{"formula": "In2AlAs2Sb", "sg": "I-4m2", "xc": "revPBE+D3(BJ)", "remark": "doubtful: the gap is so narrow that the bands may be crossed or inverted", "calculated band gap [eV]": 0.10}
{"formula": "monoclinic La₂ThGeSe₃", "sg": "Cc, No. 9", "xc": "HSE06 hybrid DFT", "calculated band gap [eV]": 0.63}
{"formula": "orthorhombic GeTe", "sg": "Cmc2₁, No. 36", "xc": "r2SCAN+rVV10", "calculated band gap [eV]": 0.42, "experiment": "GeTe (amorphous): optical gap 0.5 eV (300 K, photon energy where absorption coefficient is 100 cm-1, optical absorption)"}
{"formula": "NiAs-type MgTe", "xc": "HSE06 hybrid DFT", "calculated band gap [eV]": 1.50, "experiment": "MgTe (phase not stated): band gap 3.6 eV"}
{"formula": "rhombohedral ordered Na₀.₅Li₀.₅F", "sg": "R3̄m, No. 166", "xc": "r2SCAN meta-GGA", "calculated band gap [eV]": 8.24}
{"formula": "hexagonal LaBr₃", "sg": "P6₃/m, No. 176", "xc": "HSE06@PBE", "calculated band gap [eV]": 5.54, "experiment": "band gap 5.9 eV"}
{"formula": "cubic PdAuAgIn", "sg": "F4̄3m, No. 216", "case": "(111) in-plane biaxial strain of -1.5%", "xc": "DFT (PBE)", "calculated band gap [eV]": 0.00}
{"formula": "cubic MgO", "sg": "Fm3̄m, No. 225", "case": "(001) in-plane biaxial strain of -2.4%", "xc": "HSE06@PBE", "calculated band gap [eV]": 6.74, "experiment": "unstrained MgO (rock salt, Fm-3m): band gap 7.83 eV"}